Compound; Space group; System; Functional; Remark; Result; measured
CsHoZnTe3; Cmcm; -; revPBE+D3; -; "lattice constant a 4.320 Å; lattice constant b 16.725 Å; lattice constant c 11.469 Å"; a = 4.376, b = 16.721, c = 11.582 Å (153 K, X-ray diffraction, on the paper's own axes)
CdCl2-type manganese(II) chloride; -; -; r2SCAN; -; "lattice constant a 3.685 Å; lattice constant c 18.222 Å"; a = 3.711, c = 17.59 Å (scacchite, 298 K, X-ray diffraction)
Sr8Sb5Te; I-4; Ca substituting for Sr (site 1 of 2), 1 in 16; r2SCAN; -; "lattice constant a 9.970 Å; lattice constant c 9.975 Å; mean distance from the doped site to its 9 nearest neighbours 3.544 Å; change in volume per atom -0.884 %"; -
MgZnO2; #123; -; r2SCAN; -; "lattice constant a 3.001 Å; lattice constant c 4.234 Å; density 5.300 g/cm³; mean distance to the nearest neighbour 2.117 Å; shortest distance from Mg to its first shell of neighbours 2.117 Å; longest distance from Mg to its first shell of neighbours 2.122 Å"; -
delafossite silver gallium oxide; #166; -; HSE06; -; "lattice constant a 2.997 Å; lattice constant c 18.56 Å; density 7.230 g/cm³; mean distance to the nearest neighbour 2.022 Å; shortest distance from Ag to its first shell of neighbours 2.096 Å; longest distance from Ag to its first shell of neighbours 2.096 Å"; a = 2.989, c = 18.523 Å (3-layer polytype, powder XRD)
Sn5Ge2Si5; #6; -; r2SCAN; -; "lattice constant a 7.313 Å; lattice constant b 4.194 Å; lattice constant c 10.35 Å; β of the conventional cell 90.12 °"; -
Ca2MgTe3; #71; -; r2SCAN; -; "lattice constant a 4.393 Å; lattice constant b 6.294 Å; lattice constant c 13.22 Å; density 4.426 g/cm³; mean distance to the nearest neighbour 3.068 Å; mean distance from Te to its 6 nearest neighbours 3.125 Å"; -
gamma''-NbNi3; -; -; PBEsol; -; "lattice constant a 3.589 Å; lattice constant c 7.385 Å; density 9.390 g/cm³; mean distance to the nearest neighbour 2.538 Å"; a = 3.624, c = 7.406 Å (γ'' (body-centred tetragonal))
LaFAt2; #160; -; HSE06+D3; -; "lattice constant a 4.316 Å; lattice constant c 24.88 Å; density 7.172 g/cm³; mean distance to the nearest neighbour 2.948 Å"; -
C20H8N2S4; #4; at 6 GPa; rVV10; -; "lattice constant a 12.41 Å; lattice constant b 3.552 Å; lattice constant c 14.97 Å; density 2.039 g/cm³; mean distance to the nearest neighbour 1.278 Å; shortest distance from S to its first shell of neighbours 1.731 Å"; C20H8N2S4 (P21): a = 12.581 Å (single crystal, 298 K, single-crystal X-ray diffraction, on the paper's own axes)
C16H6Cl2N4; #14; at 2 GPa; r2SCAN+D3(BJ); -; "lattice constant a 3.524 Å; lattice constant b 18.56 Å; lattice constant c 8.881 Å; density 1.923 g/cm³; mean distance to the nearest neighbour 1.251 Å; shortest distance from H to its first shell of neighbours 1.079 Å"; -
Hf7TiC8; #123; -; r2SCAN; -; "lattice constant a 4.610 Å; lattice constant c 9.211 Å"; -
Hg4SeTe3; Pmn21; -; r2SCAN; -; "lattice constant a 9.127 Å; lattice constant b 7.927 Å; lattice constant c 7.519 Å"; -
BaCaNi2Si2; #99; -; PBEsol; -; "lattice constant a 3.978 Å; lattice constant c 8.335 Å; density 4.419 g/cm³; mean distance to the nearest neighbour 2.568 Å"; -
HgCr2S4; Fd-3m; -; revPBE+D3; D3 may have made this false; lattice constant a 10.193 Å; a = 10.237 Å (spinel)
TaNbW6; #65; -; r2SCAN; -; "lattice constant a 6.392 Å; lattice constant b 9.033 Å; lattice constant c 4.522 Å"; -
Yb3Cu4Si4; #12; Bi_{Si} (6-fold site), 1 in 12; r2SCAN; -; "lattice constant a 7.784 Å; lattice constant b 13.63 Å; lattice constant c 4.168 Å; mean distance from the doped site to its 6 nearest neighbours 2.777 Å; change in volume per atom 3.029 %"; -
Ta3NbMoS10; R3m; -; r2SCAN+D3(BJ); -; "lattice constant a 3.293 Å; lattice constant c 91.19 Å"; -
Cd2Zn3S3Te2; #8; -; HSE06; -; "lattice constant a 13.77 Å; lattice constant b 4.155 Å; lattice constant c 10.20 Å; density 5.058 g/cm³; mean distance to the nearest neighbour 2.458 Å; β of the conventional cell 119.6 °"; -
TiSi3C4; #156; -; r2SCAN; -; "lattice constant a 3.126 Å; lattice constant c 10.40 Å; density 3.398 g/cm³; mean distance to the nearest neighbour 1.906 Å; shortest distance from C to its first shell of neighbours 1.879 Å; longest distance from C to its first shell of neighbours 2.076 Å"; -
SnSiTe3; P-31m; +1.5% biaxial strain in the (0001) plane; r2SCAN+rVV10; -; "lattice constant a 7.221 Å; lattice constant c 7.108 Å; density 5.480 g/cm³; mean distance to the nearest neighbour 2.599 Å; shortest distance from Si to its first shell of neighbours 2.323 Å; longest distance from Si to its first shell of neighbours 2.524 Å"; -
sodium sulfate-V; -; -; r2SCANh; -; "lattice constant a 5.843 Å; lattice constant b 9.713 Å; lattice constant c 12.234 Å"; a = 5.868, b = 9.829, c = 12.302 Å (diffraction, on the paper's own axes)
Nb2VN3; #139; -; PBEsol; -; "lattice constant a 3.046 Å; lattice constant c 12.84 Å; density 7.771 g/cm³; mean distance to the nearest neighbour 2.087 Å"; -
ZnIn2TiO6; R3; -1.5% uniaxial strain along [0001]; r2SCAN; -; "lattice constant a 5.327 Å; lattice constant c 13.99 Å; density 6.360 g/cm³; mean distance to the nearest neighbour 1.971 Å; shortest distance from Zn to its first shell of neighbours 1.981 Å; longest distance from Zn to its first shell of neighbours 1.981 Å"; -
spinel nickel germanate; -; -; HSE06; -; "lattice constant a 8.228 Å; density 6.057 g/cm³; mean distance to the nearest neighbour 1.857 Å; shortest distance from Ge to its first shell of neighbours 1.775 Å; longest distance from Ge to its first shell of neighbours 1.775 Å"; a = 8.216 Å (spinel)
CaRhN; #131; -; r2SCAN; -; "lattice constant a 3.733 Å; lattice constant c 6.957 Å"; -
Mg5TeSe4; #71; +2% biaxial strain in the (100) plane; HSE06; -; "lattice constant a 3.882 Å; lattice constant b 5.678 Å; lattice constant c 20.05 Å; density 4.248 g/cm³; mean distance to the nearest neighbour 2.735 Å; shortest distance from Se to its first shell of neighbours 2.701 Å"; -
Zn2SiO4; R-3; -; LDA; -; "lattice constant a 13.795 Å; lattice constant c 9.170 Å"; a = 13.94, c = 9.3 Å (willemite, 298 K)
6R-tantalum disulfide; -; Te_{S} (site 1 of 4), 1 in 16; r2SCAN+D3(BJ); -; "lattice constant a 3.355 Å; lattice constant c 36.43 Å; mean distance from the doped site to its 3 nearest neighbours 2.779 Å; change in volume per atom 2.692 %"; -
2H-tin disulfide; -; Cu_{Sn}, 1 in 9; r2SCAN+rVV10; -; "lattice constant a 3.634 Å; lattice constant c 5.885 Å; mean distance from the doped site to its 6 nearest neighbours 2.418 Å; change in volume per atom -2.761 %"; -
Ir2Co5; #166; -; PBEsol; -; "lattice constant a 2.587 Å; lattice constant c 42.67 Å; density 13.68 g/cm³; mean distance to the nearest neighbour 2.472 Å; shortest distance from Co to its first shell of neighbours 2.414 Å; longest distance from Co to its first shell of neighbours 2.596 Å"; -
ferberite (FeWO4); P2/c; -; vdW-DF3-opt2; -; "lattice constant a 4.663 Å; lattice constant b 5.678 Å; lattice constant c 4.949 Å; cell angle β 89.31 degrees"; a = 4.742, b = 5.716, c = 4.971 Å (single crystal, 300 K, single-crystal XRD, on the paper's own axes)